Formula & Space group & Method & Result & measured \\
\hline
Nb3Ge2 & P4/mbm & r2SCAN & electron phonon coupling lambda 0.89; three lowest branches share of lambda 31 %; superconducting temperature 8.4 K; superconducting temperature anisotropic 8.9 K; superconducting temperature by McMillan's formula 8.7 K; superconducting temperature by Allen and Dynes formula 9.1 K & - \\
CoErC$_2$ & Amm2, no. 38 & r2SCAN & electron phonon coupling lambda 0.28; three lowest branches share of lambda 20 %; superconducting temperature without 4f moments 0.00 K; superconducting temperature anisotropic without 4f moments 0.00 K; Sommerfeld coefficient with phonon enhancement 4.4 mJ/(K² mol of formula units); states of both spins at Fermi level 0.36 per eV per atom & - \\
hcp hafnium metal & - & r2SCAN & electron phonon coupling lambda 0.40; three lowest branches share of lambda 61 %; superconducting temperature 0.19 K; superconducting temperature anisotropic 0.21 K; superconducting temperature by McMillan's formula 0.22 K; superconducting temperature by Allen and Dynes formula 0.22 K & electron–phonon coupling constant 0.34 (by McMillan's formula, from Tc and Debye temperature, mu* = 0.13), superconducting temperature 0.128 K \\
AlInNb$_4$C$_2$ & P-6m2, no. 187 & r2SCAN & electron phonon coupling lambda 0.41; three lowest branches share of lambda 12 %; superconducting temperature 0.54 K; superconducting temperature anisotropic 0.60 K; superconducting temperature by McMillan's formula 0.63 K; superconducting temperature by Allen and Dynes formula 0.64 K & - \\
C15 Ir$_2$Y & Fd-3m, no. 227 & r2SCAN & electron phonon coupling lambda 0.35; three lowest branches share of lambda 19 %; superconducting temperature 0.00 K; superconducting temperature anisotropic 0.12 K; Sommerfeld coefficient with phonon enhancement 4.7 mJ/(K² mol of formula units); states of both spins at Fermi level 0.50 per eV per atom & superconducting temperature 2.18 K \\
β′-ZnAg & Pm-3m, no. 221 & r2SCAN & electron phonon coupling lambda 0.40; three lowest branches share of lambda 72 %; superconducting temperature 0.15 K; superconducting temperature anisotropic 0.16 K; superconducting temperature by McMillan's formula 0.18 K; superconducting temperature by Allen and Dynes formula 0.18 K & - \\
Zr4InSnC2 & P-6m2 & PBEsol with spin–orbit coupling & electron phonon coupling lambda 0.24; three lowest branches share of lambda 24 %; superconducting temperature 0.00 K; superconducting temperature anisotropic 0.00 K; Sommerfeld coefficient with phonon enhancement 7.4 mJ/(K² mol of formula units); states of both spins at Fermi level 0.32 per eV per atom & - \\
Pd$_2$Ca$_3$ & R-3, no. 148 & r2SCAN & electron phonon coupling lambda 0.13; three lowest branches share of lambda 16 %; superconducting temperature 0.00 K; superconducting temperature anisotropic 0.00 K; Sommerfeld coefficient with phonon enhancement 5.0 mJ/(K² mol of formula units); states of both spins at Fermi level 0.37 per eV per atom & - \\
Ta4Nb4Ru & I4/mmm & PBEsol with spin–orbit coupling & electron phonon coupling lambda 0.61; three lowest branches share of lambda 19 %; superconducting temperature 2.9 K; superconducting temperature anisotropic 3.0 K; superconducting temperature by McMillan's formula 3.2 K; superconducting temperature by Allen and Dynes formula 3.3 K & - \\
LiBaGe2 & Pnma & r2SCAN & electron phonon coupling lambda 0.22; three lowest branches share of lambda 8 %; superconducting temperature 0.00 K; superconducting temperature anisotropic 0.00 K; Sommerfeld coefficient with phonon enhancement 2.3 mJ/(K² mol of formula units); states of both spins at Fermi level 0.20 per eV per atom & - \\
InIrRuHf & F-43m, no. 216 & r2SCAN & electron phonon coupling lambda 0.03; three lowest branches share of lambda 32 %; superconducting temperature 0.00 K; superconducting temperature anisotropic 0.00 K; Sommerfeld coefficient with phonon enhancement 1.0 mJ/(K² mol of formula units); states of both spins at Fermi level 0.10 per eV per atom & - \\
rock-salt yttrium monoarsenide & - & r2SCAN & electron phonon coupling lambda 0.10; three lowest branches share of lambda 14 %; superconducting temperature 0.00 K; superconducting temperature anisotropic 0.00 K; Sommerfeld coefficient with phonon enhancement 0.39 mJ/(K² mol of formula units); states of both spins at Fermi level 0.08 per eV per atom & - \\
Nb$_3$Te$_2$ & I4/mmm, no. 139 & PBEsol with spin–orbit coupling & electron phonon coupling lambda 0.43; three lowest branches share of lambda 26 %; superconducting temperature 0.45 K; superconducting temperature anisotropic 0.55 K; superconducting temperature by McMillan's formula 0.53 K; superconducting temperature by Allen and Dynes formula 0.54 K & - \\
Ni$_7$Ca$_2$P$_4$ & Pmn2$_1$, no. 31 & PBEsol & electron phonon coupling lambda 0.31; three lowest branches share of lambda 10 %; superconducting temperature 0.00 K; superconducting temperature anisotropic 0.00 K; Sommerfeld coefficient with phonon enhancement 23 mJ/(K² mol of formula units); states of both spins at Fermi level 0.57 per eV per atom & - \\
In$_4$PtPdBa$_2$ & Amm2, no. 38 & r2SCAN & electron phonon coupling lambda 0.36; three lowest branches share of lambda 28 %; superconducting temperature 0.00 K; superconducting temperature anisotropic 0.00 K; Sommerfeld coefficient with phonon enhancement 10 mJ/(K² mol of formula units); states of both spins at Fermi level 0.40 per eV per atom & - \\
InPdTm & P-62m, no. 189 & r2SCAN & electron phonon coupling lambda 0.62; three lowest branches share of lambda 29 %; superconducting temperature without 4f moments 1.8 K; superconducting temperature anisotropic without 4f moments 2.0 K; superconducting temperature by McMillan's formula without 4f moments 1.9 K; superconducting temperature by Allen and Dynes formula without 4f moments 2.0 K & - \\
AlMo$_6$Ge & Pm-3, no. 200 & r2SCAN & electron phonon coupling lambda 0.48; three lowest branches share of lambda 12 %; superconducting temperature 1.4 K; superconducting temperature anisotropic 1.7 K; superconducting temperature by McMillan's formula 1.6 K; superconducting temperature by Allen and Dynes formula 1.6 K & - \\
SnAl$_5$Ba$_5$ & P-6m2, no. 187 & PBEsol with spin–orbit coupling & electron phonon coupling lambda 0.35; three lowest branches share of lambda 15 %; superconducting temperature 0.00 K; superconducting temperature anisotropic 0.00 K; Sommerfeld coefficient with phonon enhancement 12 mJ/(K² mol of formula units); states of both spins at Fermi level 0.34 per eV per atom & - \\
Pt$_2$Ta & Cmcm, no. 63 & r2SCAN & electron phonon coupling lambda 0.41; three lowest branches share of lambda 39 %; superconducting temperature 0.22 K; superconducting temperature anisotropic 0.28 K; superconducting temperature by McMillan's formula 0.26 K; superconducting temperature by Allen and Dynes formula 0.27 K & - \\
Rh5Zn4Ga & P4/mmm & r2SCAN & electron phonon coupling lambda 0.16; three lowest branches share of lambda 28 %; superconducting temperature 0.00 K; superconducting temperature anisotropic 0.00 K; Sommerfeld coefficient with phonon enhancement 10 mJ/(K² mol of formula units); states of both spins at Fermi level 0.38 per eV per atom & - \\
IrBaGe$_3$ & I4mm, no. 107 & r2SCAN & electron phonon coupling lambda 0.39; three lowest branches share of lambda 28 %; superconducting temperature 0.23 K; superconducting temperature anisotropic 0.24 K; superconducting temperature by McMillan's formula 0.26 K; superconducting temperature by Allen and Dynes formula 0.26 K & - \\
C49 titanium digermanide & - & r2SCAN & electron phonon coupling lambda 0.22; three lowest branches share of lambda 16 %; superconducting temperature 0.00 K; superconducting temperature anisotropic 0.00 K; Sommerfeld coefficient with phonon enhancement 2.4 mJ/(K² mol of formula units); states of both spins at Fermi level 0.27 per eV per atom & - \\
V$_3$C$_2$ & R-3c, no. 167 & r2SCAN & electron phonon coupling lambda 0.72; three lowest branches share of lambda 29 %; superconducting temperature 9.1 K; superconducting temperature anisotropic 10 K; superconducting temperature by McMillan's formula 10 K; superconducting temperature by Allen and Dynes formula 10 K & - \\
Sn$_3$AlZr$_5$ & P6$_3$/mcm, no. 193 & r2SCAN & electron phonon coupling lambda 0.48; three lowest branches share of lambda 13 %; superconducting temperature 0.82 K; superconducting temperature anisotropic 0.91 K; superconducting temperature by McMillan's formula 0.94 K; superconducting temperature by Allen and Dynes formula 0.96 K & - \\